Calculated properties

NaLuPoTe [R3m], 1 + 1 superlattice by DFT-PBEsol => formation energy per atom -1.1 eV atom⁻¹
Ba(O2)3 [C2/c] by DFT-r2SCAN => ratio of bulk to shear moduli (K/G) 2.70, longitudinal sound velocity 3.31 km s⁻¹, speed of sound (transverse waves) 1.65 km s⁻¹, mean sound speed 1.85 km s⁻¹, T$_{Debye}$ 218 K, minimum lattice thermal conductivity 0.57 W/(m K)
Zr6Co5Ru [Cmmm] by DFT-r2SCAN => local magnetic moment on Ru 0.26 Bohr magnetons
Mg$_7$NiO$_8$ (magnesium nickel oxide) [P4/mmm] by r²SCAN+U => magnetic moment per atom 0.0 μB per atom
BiFe2Si2O9 [P1] by r²SCAN+U+rVV10 => magnetic ordering temperature in the mean-field approximation 119 K, Curie-Weiss temperature θ$_{CW}$ -112 K
tetragonal InGaAs$_2$ (112) [zincblende (110)]/tetragonal InGaP$_2$ (112) [zincblende (110)] heterointerface, lattice match 2 by r²SCAN+rVV10 with HSE06 band edges (remark: not checked against measurements) => VBM of InGaAs$_2$ relative to InGaP$_2$ 0.51 eV, CBM of InGaAs$_2$ relative to InGaP$_2$ -0.71 eV
Hf3Zr2Sb2 [C2/m] by DFT-r2SCAN => reflectivity at 450 nm 47 %, reflectivity at 550 nm 48 %, reflectivity at 633 nm 50 %, reflectivity at 650 nm 50 %
Pt$_3$Ir on Al$_2$O$_3$ by r²SCAN with HSE06 band edges (remark: a learned potential made the glass; doubtful) => hole injection barrier 3.033 eV
TaW4Ti [Cmm2] by DFT-PBEsol => formation energy per atom 0.0 eV atom⁻¹
bcc Ar [Im$\bar{3}$m] by HSE06+D3 => calculated electronic band gap 10.2 eV; vs experiment: Ar (Fm-3m): optical gap 12.06 eV (n=1 exciton in vacuum-ultraviolet absorption)
monoclinic BiCrO$_3$ by r²SCAN+U => conduction-band effective mass at 32° from the a axis 0.29 m_0, electron effective mass along the b axis 0.42 m_0, electron m* at 32° relative to the a–b plane normal 0.64 m_0
Ag$_3$P$_{11}$ (silver phosphide) [Cm] by r²SCAN+rVV10 => cell volume per atom 20 A^3/atom; vs experiment: volume 20.31 Å³/atom (diffraction)